Computed values

| Crystal | Symmetry | Case | Method | Result | measured |
|---|---|---|---|---|---|
| CaSi2 | No. 212 | - | r²SCAN | lowest ω_opt(Γ) (< 0 if imaginary) 74.18 cm-1; average linear thermal expansion coefficient at 300 K 11.24 10⁻⁶/K; Grüneisen γ(300 K) 1.349; constant-pressure heat capacity at 300 K 67.32 J/(mol K); S(298.15 K) 83.64 J/(mol K) | - |
| Al5P4As | I-4m2 | - | PET-OMAD-S (machine-learned potential) | lowest ω_opt(Γ) (< 0 if imaginary) 81.34 cm-1; average linear thermal expansion coefficient at 300 K 2.331 10⁻⁶/K; Grüneisen γ(300 K) 0.334; constant-pressure heat capacity at 300 K 210.4 J/(mol K); S(298.15 K) 236.9 J/(mol K) | - |
| stannite-type Cu2CdSnS4 | - | - | PBEsol | lowest ω_opt(Γ) (< 0 if imaginary) 59.83 cm-1; average linear thermal expansion coefficient at 300 K 6.914 10⁻⁶/K; Grüneisen γ(300 K) 0.845; constant-pressure heat capacity at 300 K 184.24 J/(mol K); S(298.15 K) 269.44 J/(mol K) | - |
| Mg2CuGaTe4 | No. 121 | - | r²SCAN | lowest ω_opt(Γ) (< 0 if imaginary) 54.14 cm-1; average linear thermal expansion coefficient at 300 K 7.540 10⁻⁶/K; Grüneisen γ(300 K) 0.783; constant-pressure heat capacity at 300 K 190.72 J/(mol K); S(298.15 K) 315.60 J/(mol K) | - |
| Ti2WCu | No. 123 | - | r²SCAN | lowest ω_opt(Γ) (< 0 if imaginary) 139.3 cm-1; average linear thermal expansion coefficient at 300 K 8.512 10⁻⁶/K; Grüneisen γ(300 K) 1.546; constant-pressure heat capacity at 300 K 97.32 J/(mol K); S(298.15 K) 130.60 J/(mol K) | - |
| zircon ScVO4 | - | - | PET-OMAD-S (machine-learned potential) | lowest ω_opt(Γ) (< 0 if imaginary) 107.4 cm-1; average linear thermal expansion coefficient at 300 K 5.761 10⁻⁶/K; Grüneisen γ(300 K) 0.991; constant-pressure heat capacity at 300 K 111.60 J/(mol K); S(298.15 K) 112.20 J/(mol K) | linear thermal expansion coefficient = 12.95 10⁻⁶/K (zircon, along c, 293 to 1473 K, high-temperature XRD) |
| KTe | Pbam | - | r²SCAN | lowest ω_opt(Γ) (< 0 if imaginary) 28.15 cm-1; average linear thermal expansion coefficient at 300 K 38.17 10⁻⁶/K; Grüneisen γ(300 K) 1.648; constant-pressure heat capacity at 300 K 3.116 k_B per atom; S(298.15 K) 5.875 k_B per atom | - |
| TaW | No. 65 | - | PBEsol | lowest ω_opt(Γ) (< 0 if imaginary) 141.4 cm-1; average linear thermal expansion coefficient at 300 K 5.375 10⁻⁶/K; Grüneisen γ(300 K) 1.735; constant-pressure heat capacity at 300 K 49.08 J/(mol K); S(298.15 K) 69.90 J/(mol K) | - |
| IrPt3 | No. 47 | - | PBEsol | lowest ω_opt(Γ) (< 0 if imaginary) 83.20 cm-1; average linear thermal expansion coefficient at 300 K 7.672 10⁻⁶/K; Grüneisen γ(300 K) 2.550; constant-pressure heat capacity at 300 K 102.28 J/(mol K); S(298.15 K) 157.56 J/(mol K) | - |
| Te | P3121 | at 2 GPa | PBEsol | lowest ω_opt(Γ) (< 0 if imaginary) 79.73 cm-1; average linear thermal expansion coefficient at 300 K 9.636 10⁻⁶/K; Grüneisen γ(300 K) 1.016; constant-pressure heat capacity at 300 K 24.71 J/(mol K); S(298.15 K) 47.76 J/(mol K) | Te (P3121) at ambient pressure: Grüneisen parameter = 1.28 (thermodynamic), heat capacity = 25.7 J/(mol K) (298.15 K, evaluated compilation), standard entropy = 49.7 J/(mol K) (298.15 K, evaluated compilation); Te (hexagonal, P3121) at ambient pressure: linear thermal expansion coefficient = 16.8 10⁻⁶/K (293 K) |
| V2Ru | No. 139 | - | PBEsol | lowest ω_opt(Γ) (< 0 if imaginary) 200.6 cm-1; average linear thermal expansion coefficient at 300 K 6.467 10⁻⁶/K; linear thermal expansion coefficient perpendicular to the c axis at 300 K 6.748 10⁻⁶/K; linear thermal expansivity along c at 300 K 5.904 10⁻⁶/K; Grüneisen γ(300 K) 1.692; constant-pressure heat capacity at 300 K 69.69 J/(mol K) | - |
| NiGe | No. 198 | - | PBEsol | lowest ω_opt(Γ) (< 0 if imaginary) 80.83 cm-1; average linear thermal expansion coefficient at 300 K 16.82 10⁻⁶/K; Grüneisen γ(300 K) 2.492; constant-pressure heat capacity at 300 K 49.94 J/(mol K); S(298.15 K) 70.70 J/(mol K) | - |
| D022 TiAl3 | - | - | PBEsol | lowest ω_opt(Γ) (< 0 if imaginary) 202.6 cm-1; average linear thermal expansion coefficient at 300 K 10.54 10⁻⁶/K; linear thermal expansion coefficient perpendicular to the c axis at 300 K 10.59 10⁻⁶/K; linear thermal expansivity along c at 300 K 10.46 10⁻⁶/K; Grüneisen γ(300 K) 1.493; constant-pressure heat capacity at 300 K 89.92 J/(mol K) | linear thermal expansion coefficient = 14 10⁻⁶/K, linear thermal expansion coefficient = 13.5 10⁻⁶/K, heat capacity = 98.38 J/(mol K) (298 K) |
| TiNiGe half-Heusler | - | - | PET-OMAD-S (machine-learned potential) | lowest ω_opt(Γ) (< 0 if imaginary) 241.3 cm-1; average linear thermal expansion coefficient at 300 K 8.681 10⁻⁶/K; Grüneisen γ(300 K) 1.492; constant-pressure heat capacity at 300 K 68.67 J/(mol K); S(298.15 K) 78.54 J/(mol K) | - |
| MgO | Pm-3n | - | r²SCAN | lowest ω_opt(Γ) (< 0 if imaginary) 202.3 cm-1; average linear thermal expansion coefficient at 300 K 4.320 10⁻⁶/K; Grüneisen γ(300 K) 0.660; constant-pressure heat capacity at 300 K 35.86 J/(mol K); S(298.15 K) 29.38 J/(mol K) | MgO (Fm-3m): linear thermal expansion coefficient = 13.5 10⁻⁶/K (mean value), Grüneisen parameter = 1.54 (300 K, from measured expansion), heat capacity = 37.4 J/(mol K) (273 to 373 K, mean over range); MgO (periclase, Fm-3m): standard entropy = 26.94 J/(mol K) (298 K) |
| MoAs | No. 187 | - | PBEsol | lowest ω_opt(Γ) (< 0 if imaginary) 287.8 cm-1; average linear thermal expansion coefficient at 300 K 6.089 10⁻⁶/K; Grüneisen γ(300 K) 1.496; constant-pressure heat capacity at 300 K 46.44 J/(mol K); S(298.15 K) 54.06 J/(mol K) | - |